Simulation summary

According to r²SCAN+rVV10, Cr5KTe6Se2 in No. 12 has an absolute local spin moment on Te including SOC of 0.17 μB and a net spin magnetisation including spin-orbit coupling of 15.14 μB per formula unit.

According to r²SCAN+rVV10, cubic YMg(110) on top of cubic Gd2O3(110) has a shortest interatomic distance across the interface of 2.16 angstrom and an interfacial dipole of 2.50 eV.

According to DFT (r2SCAN), Al2Au4AgMg in No. 166 has an interband contribution to ε_2 at 3 eV of 6.2 and an interband contribution to ε_2 at 5 eV of 3.8.

At the BEEF-vdW level, the (100) surface plane of PtRh3 in No. 139 (9.5 Å thin film) (remark: doubtful: it includes the strain energy of another functional's geometry) shows an E_surf of 2.24 J/m2.

At the PET-MAD-S 1.6 (machine-learned potential) level, Ag2CuFr3As2 in No. 12 shows a lowest optical-branch frequency at the BZ center (negative for an imaginary mode) of 25.70 cm-1.

According to DFT (r2SCAN), ordered In0.75Ga0.25 in No. 225 has a ⟨q_Bader⟩(In) of 0.04 e and a ⟨q_Bader⟩(Ga) of -0.12 e.

At the DFT-PBEsol level, ordered Ba2Sn0.5Si0.5S4 in No. 6 shows a bulk elastic modulus of 31 GPa.

At the DFT (r2SCAN) level, Ag3CuNb8 in No. 107 shows a volume of 17.4 A^3/atom.

At the r²SCAN with HSE06 band edges level, La_i in CaFe2O4-type La2BaO4 (at the allowed chemical potentials that minimize its formation energy) (remark: further charges may be stable) shows a formation energy with the Fermi level at midgap of 0.58 eV.

According to DFT (r2SCAN), Rh6TaSc in No. 225 has a shear modulus of elasticity of 133 GPa, a Young's modulus of 339 GPa, a Poisson's ratio ν of 0.27, a mass per unit volume of 12 g/cm3, a bulk modulus B of 246 GPa and a universal anisotropy index A^U of 0.49.

According to DFT (LDA), carbon diselenide in No. 205 has a theoretical lowest direct bandgap of 2.127 eV.

According to r²SCAN+rVV10 with HSE06 band edges, Zn_In in In2Mg2Se5 in No. 164 has a (−1/0) acceptor level above the valence band of 0.50 eV and a (−1/0) acceptor level below the conduction band of 0.95 eV.

According to DFT-PBEsol, a neutral Ag-on-Au antisite (site 7 of 7) in Au13Ag3 in Amm2 (32-atom cell, Au-rich) has a defect formation enthalpy ΔH_f of 0.07 eV.

At the DFT (r2SCAN) level, AlIrVHf in No. 216 shows a valence band effective density of states N_v at room temperature of 1.1e+19 cm^-3, an energy separation to the next valence band of the same spin of 0.00 eV and an energy distance to the opposite-spin VBM of 0.58 eV.

At the DFT (r2SCAN) level, Pd6NiTa2 in No. 136 shows a plasma energy of 3.15 eV, an rms Fermi velocity ⟨v_F²⟩^(1/2) of 3.42 ×10⁵ m/s, a product of electrical resistivity ρ and carrier mean free path λ of 17.7 ×10⁻¹⁶ Ω m², a plasma frequency along the direction where it is lowest of 3.04 eV, a largest intraband plasma frequency of 3.35 eV and a ρ_0λ along the best axis of 15.5 ×10⁻¹⁶ Ω m².

According to r²SCAN+rVV10, BiAgYb in No. 186 has a reflectance (λ = 450 nm) of 55 %, a reflectance (λ = 550 nm) of 43 %, a reflectance (λ = 633 nm) of 41 % and a reflectance (λ = 650 nm) of 41 %.

At the hybrid DFT (HSE06) level, NiIrGe2Si2 in No. 166 shows a theoretical band-gap energy of 0.00 eV.

According to DFT (r2SCAN), Ag on Si's site in diamond cubic Si in Fd-3m has a (0/+1) donor level above the valence band of 0.06 eV, a (−1/0) acceptor level above the valence band of 0.57 eV and a (−2/−1) double acceptor level above the valence band of 0.91 eV. Experiment gives Si (Fd-3m) a defect level above the valence band of 0.34 eV (for Ag, donor) and a defect level above the valence band of 0.34 eV (for Ag, 300 K, acceptor).

At the DFT (r2SCAN) level, monoclinic yttrium oxytungstate (T/K = 600) shows a phonon frequency below which 50% of the heat is carried of 57 cm-1 and a phonon frequency below which 90% of the heat is carried of 183 cm-1.

According to hybrid DFT (HSE06), Sc4MgPbS8 in No. 216 has a theoretical minimum direct band gap of 1.92 eV, a mass per unit volume of 3.41 g/cm3 and a decomposition energy (negative if stable) of 48 meV atom⁻¹.

At the DFT (r2SCAN) level, Mo11Cr5 in Pm shows a Fermi-level density of states of 0.35 per eV per atom.

According to DFT (r2SCAN), InBa2F8 in No. 2 has an EFG V_zz (Ba) of 6.87 ×10²¹ V/m², a Ba quadrupolar asymmetry parameter η_Q of 0.59, an absolute value of the nuclear quadrupole coupling constant of barium of 39.2 MHz, a highest Ba NQR frequency of 20.7 MHz, an EFG V_zz (In) of -6.59 ×10²¹ V/m² and an In quadrupolar asymmetry parameter η_Q of 0.42.

According to r²SCAN+rVV10, ULiRbTe3 in No. 11 has a Li–Te nearest-neighbor distance of 2.76 angstrom, a U–Te nearest-neighbor distance of 2.98 angstrom and a Rb–Te nearest-neighbor distance of 3.69 angstrom.

At the DFT (r2SCAN) level, ZrBaSi2O7 in No. 14 (T/K = 300) shows a 50% thermal conductivity accumulation frequency at 100 nm grain size of 59 cm-1 and a 90% thermal conductivity accumulation frequency at 100 nm grain size of 224 cm-1.

At the r²SCAN+rVV10 level, non-crystalline B18.6Si17.9O63.6 (remark: a learned potential made the glass) shows a mean Born effective charge (BEC) on boron atoms of 2.22 e, a mean Born effective charge (BEC) on oxygen atoms of -1.56 e and a mean Born effective charge (BEC) on silicon atoms of 3.24 e.

At the MACE-MPA-0 (machine-learned potential) level, RhCrF6 in No. 163 shows an arithmetic mean of the Voigt and Reuss shear moduli of 42.85 GPa, a modulus of elasticity (Hill average) of 102.9 GPa, an elastic modulus C11 of 98.90 GPa, an elastic modulus C12 of 27.98 GPa, an elastic modulus C13 of 38.89 GPa and an elastic modulus C33 of 109.0 GPa.

According to r²SCAN + SOC, CoCa2 in No. 139 has a local orbital moment on Co for spin quantisation along the c axis of 0.071 μB and a Co orbital magnetic moment (spin quantization axis along a) of 0.078 μB.

According to DFT (r2SCAN), ZnPt6Rh in No. 123 has a perceptual lightness L* of 87, a CIELAB a* of 0.00, a colour coordinate b* of 4 and a C* (CIELAB color) of 4.

According to DFT (r2SCAN), delafossite ScCuO2 in R-3m (+1.5% biaxial strain in the (11-20) plane, other dimensions held) has a theoretical band-gap energy of 2.43 eV. In experiments on unstrained ScCuO2 (3-layer polytype, R-3m), the optical gap is 3.88 eV (powder, UV-vis absorption spectra).

At the DFT (r2SCAN) level, RhNb7 in No. 166 shows an interband contribution to ε_2 at 3 eV of 18 and an interband contribution to ε_2 at 5 eV of 15.

At the r²SCAN+rVV10 level, C11H16Cl4 in No. 4 shows a hull distance of 109 meV atom⁻¹, a cohesive energy E_c of 4.29 eV atom⁻¹ and a mass per unit volume of 1.53 g/cm3.

According to r²SCAN+rVV10 with HSE06 band edges, the tetragonal W5Si3(110)/cubic BaF2(110) interface (remark: this method failed a lab check: a barrier's change between two metals on one substrate) has an n-SBH of 2.87 eV and a p-SBH of 5.96 eV.